First-principles data

compound & space group & system & method & remark & result & measured \\
\hline
GaOPS3 & P1, #1 & - & r2SCAN & - & bulk over shear modulus 1.41; longitudinal sound speed 4.44 km/s; transverse sound speed 2.68 km/s; mean sound speed 2.96 km/s; Debye temperature 319 K; minimum lattice thermal conductivity 0.71 W/(m K) & - \\
Ca3MgAg & P21/m & - & r2SCAN & - & resistivity times mean free path along worst axis 26.9 ×10⁻¹⁶ Ω m² & - \\
cesium dysprosium cadmium telluride (CsDyCdTe3) & Cmcm, #63 & - & r²SCAN+rVV10 shifted to the HSE06 gap & 4f levels left out & computed onset above band gap 0.15 eV; onset of direct absorption at 10 per μm 2.94 eV; direct absorption at 589 nm 0.00 per μm; efficiency of an ideal solar cell 0.5 μm thick by direct absorption 13.9 % & - \\
Ti3FeB7 & Cmcm & - & r2SCAN & - & reflectance (450 nm) 49 %; reflectance (550 nm) 52 %; reflectance (633 nm) 51 %; reflectance (650 nm) 52 % & - \\
AcAs2O8Y & I-4, #82 & - & HSE06 & - & computed band gap 5.87 eV & - \\
P42/mnm ZnF2(100) on P2/c MgWO4(010), fit 2 & - & - & r²SCAN+rVV10 with HSE06 band edges & - & valence offset (film less substrate) -1.98 eV; conduction offset (film less substrate) -0.638 eV & - \\
strontium vanadium oxide (SrVO3) & P21/m, #11 & (010)-oriented surface, thickness t = 4.0 Å & HLE17 & - & net moment 0.20 μB per atom & - \\
thallium manganese gold chloride (TlMnAuCl6) & C2, #5 & - & r²SCAN+U+rVV10 & - & electron mass (at 5° from [101]) 1.2 m_e; electron mass (along b) 1.9 m_e; electron mass (at 5° from [10−1]) 12 m_e & - \\
MgCdSe2 & Cm & - & r²SCAN+rVV10 & - & energy of formation -1.09 eV per atom & - \\
thallium bismuth indium oxide (TlBi2InO6) & R3, #146 & - & r2SCAN & - & hole mass (in the ab plane) 3.5 m_e; hole mass (along c) 6.9 m_e & - \\
cubic SrHg(100) covered by cubic NbC(100) & - & - & r²SCAN+rVV10 & - & work of separation 1.23 J/m²; shortest distance across 2.76 Å; contact potential 0.630 eV & - \\
kawazulite (Bi2SeTe2) & - & - & r²SCAN+rVV10 & - & lattice thermal conductivity along a at 300 K by the Boltzmann equation in r2SCAN 2.44 W/(m K); lattice thermal conductivity along b at 300 K by the Boltzmann equation in r2SCAN 2.44 W/(m K); lattice thermal conductivity along c at 300 K by the Boltzmann equation in r2SCAN 0.72 W/(m K); free path beyond which half of the heat is carried at 300 K by the Boltzmann equation in r2SCAN 37.4 nm; mean lattice thermal conductivity with one isotope of each element at 300 K by the Boltzmann equation in r2SCAN 1.87 W/(m K); share of the heat-carrying phonons' scattering that is by four-phonon collisions at 300 K by the Boltzmann equation in r2SCAN 8.2 % & thermal conductivity = 1.35 W/(m K) (in the basal plane, 300 K, less the electrons' part, lattice part), thermal conductivity = 0.013 W/(cm K), or 1.3 W/(m K) (300 K, lattice part, n-type) \\
B2La3N3Ni2 & I4/mmm, #139 & - & r2SCAN & - & net moment 0.00 μB per atom & - \\
potassium palladium vanadium oxide (KPdVO4) & C2/m, #12 & - & r²SCAN+rVV10 & - & energy of formation -1.93 eV per atom & - \\
iridium copper boride (IrCuB) & Fdd2, #43 & (100)-oriented surface, thickness t = 8.6 Å & LDA & doubtful: it includes the strain energy of another functional's geometry & surface energy 2.63 J/m² & - \\
strontium indium nitride (SrIn2N2) & P63/mmc, #194 & free holes & HSE06 with spin–orbit coupling & - & Seebeck coefficient at 300 K (doping 1e+18 per cm³) 489 μV/K; Seebeck coefficient at 300 K (doping 1e+19 per cm³) 292 μV/K; Seebeck coefficient at 300 K (doping 1e+20 per cm³) 113 μV/K & - \\
Zr-Sn compound Zr3Sn & Pm-3m, #221 & - & r2SCAN & - & nearest neighbours (Zr–Sn) 3.16 Å; nearest neighbours (Zr–Zr) 3.16 Å & - \\
Li3NiCoMnO6 & C2 & - & PBE & the highest polar mode's & TO phonon at Γ 564 cm⁻¹ & - \\
Cl2Nb2O7Pr2 & C2/m, #12 & - & r2SCAN & - & distance to the next valence band 0.15 eV & - \\
Ga2SSeTe & Cc, #9 & - & r²SCAN and r²SCAN+rVV10 & - & electronic permittivity 6.92; ionic permittivity 3.73; refractive index 2.63; birefringence 0.142; reflectance below the gap 0.202; electronic polarisability 20.9 Å³ per formula unit & - \\
Cd5S3Se2 & I-4m2 & +2% uniaxial strain along [001], other dimensions held & HSE06 & - & lowest optical phonon at the zone centre (negative if imaginary) 39.63 cm⁻¹ & - \\
BiI4Sb3Te4 & P3m1, #156 & - & LDA & - & mean electron mass 0.87 electron masses & - \\
zirconium tin platinum sulfide (Zr2Sn2PtS10) & P-3m1, #164 & 1.5 GPa & HSE06+D3(BJ) & - & computed smallest direct gap 1.768 eV & - \\
C17H15NS4 & P1, #1 & - & rVV10 & doubtful: the cell isn't fully relaxed & lowest optical phonon at the zone centre (negative if imaginary) 53.77 cm⁻¹ & - \\
Zr8SiC3 & R-3m & - & PBEsol & - & volume 18.3 Å³ per atom & - \\
HfMo2VN4 & Cm & - & PBEsol+DMFT & - & mass enhancement of the quasiparticles 1.297 & - \\
strontium iron germanide (SrFe6Ge6) & P6/mmm, #191 & - & r2SCAN & - & unscreened plasma energy of free electrons 1.82 eV; least unscreened plasma energy over polarisations 1.69 eV; lowest plasmon 16.92 eV; sunlight absorbed by an opaque piece 46 %; daylight through a 10 nm film 22 %; width of hyperbolic range 0.00 eV & - \\
calcite-type zinc(II) carbonate & - & - & DD-RSH-CAM with spin-orbit coupling & - & computed excess of the least direct gap over the band gap by DD-RSH-CAM 0.86 eV & - \\
CMn2PY & Cmcm, #63 & - & r2SCAN & - & states at the Fermi level per eV per atom of its element (Y 4d) 0.15; states at the Fermi level per eV per atom of its element (Mn 3d) 0.33; states at the Fermi level per eV per atom of its element (C 2p) 0.031; states at the Fermi level per eV per atom of its element (P 3p) 0.025 & - \\
Sc-Zn-Ga-Sn compound ScZnGaSn & Pmmm, #47 & - & r2SCAN & - & interband ε2 (0.5 eV) 65; interband ε2 (0.75 eV) 30; interband ε2 (1 eV) 26; interband ε2 (1.25 eV) 28; interband ε2 (1.5 eV) 34; interband ε2 (2 eV) 31 & - \\
strontium lutetium chromium oxide (Sr2LuCrO6) & C2/m, #12 & - & r²SCAN+U shifted to the HSE06 gap & - & computed onset above band gap 0.23 eV; onset of direct absorption at 10 per μm 1.78 eV; direct absorption at 589 nm 7.7 per μm; efficiency of an ideal solar cell 0.5 μm thick by direct absorption 23.4 % & - \\
barium silver aluminum telluride (BaAg2AlTe4) & I-42m, #121 & - & r²SCAN+rVV10 & - & reflectance (450 nm) 30 %; reflectance (550 nm) 24 %; reflectance (633 nm) 23 %; reflectance (650 nm) 22 % & - \\